Computed values

Task: estimate the rev-vdW-DF2 result for intermetallic FePt$_2$Ni [P4/mmm, tetragonal] (uniaxial strain ∥ [001]: -1.5%).
Answer: atomic volume 13.4 A^3/atom

Task: estimate the HSE06 hybrid DFT result for rutile cobalt(II) fluoride.
Answer: atomic volume 11.8 A^3/atom
When it is measured, the volume is 11.69 Å³/atom (diffraction).

Q: What does r2SCAN meta-GGA give for PbTe [P63/mmc]?
A: The atomic volume is 35.4 A^3/atom.
In the lab, PbTe (Fm-3m) shows a volume of 33.73 Å³/atom (diffraction).

Task: estimate the r2SCAN meta-GGA result for barium platinum zinc germanide (BaPtZnGe$_2$) [I$\bar{4}$m2, tetragonal].
Answer: atomic volume 21.5 A^3/atom

Q: What does r2SCAN meta-GGA give for strontium palladium silver germanide (Sr$_2$Pd$_3$AgGe$_4$) [P$\bar{4}$m2, tetragonal]?
A: The atomic volume is 20.2 A^3/atom.

Q: What does r2SCAN+rVV10 give for rubidium actinium scandium telluride (Rb$_3$Ac$_2$ScTe$_6$) [C2/m, monoclinic]?
A: The atomic volume is 39.9 A^3/atom.

Task: estimate the r2SCAN meta-GGA result for ordered LiVSe$_{2.5}$S$_{0.5}$ [P1, triclinic].
Answer: atomic volume 25.4 A^3/atom

Task: estimate the r2SCAN meta-GGA result for TiGeO$_4$ [I4$_1$/a, tetragonal].
Answer: atomic volume 9.5 A^3/atom

Q: What does SevenNet-l3i5 (machine-learned potential) give for lutetium gallium carbide (LuGa$_3$C$_3$) [Cc, monoclinic]?
A: The atomic volume is 13.1 A^3/atom.

Q: What does SevenNet-l3i5 (machine-learned potential) give for LaLuO3 [P-6m2]?
A: The atomic volume is 19.9 A^3/atom.

Q: What does r2SCAN meta-GGA give for CaZn2Ti2O7 [Imm2]?
A: The atomic volume is 11.8 A^3/atom.

Q: What does DFT (PBEsol) give for cobalt(II) oxide [P6$_3$mc, hexagonal] (remark: not the ground state)?
A: The atomic volume is 9.2 A^3/atom.
As measured, CoO (Fm-3m) has a volume of 9.71 Å³/atom (diffraction).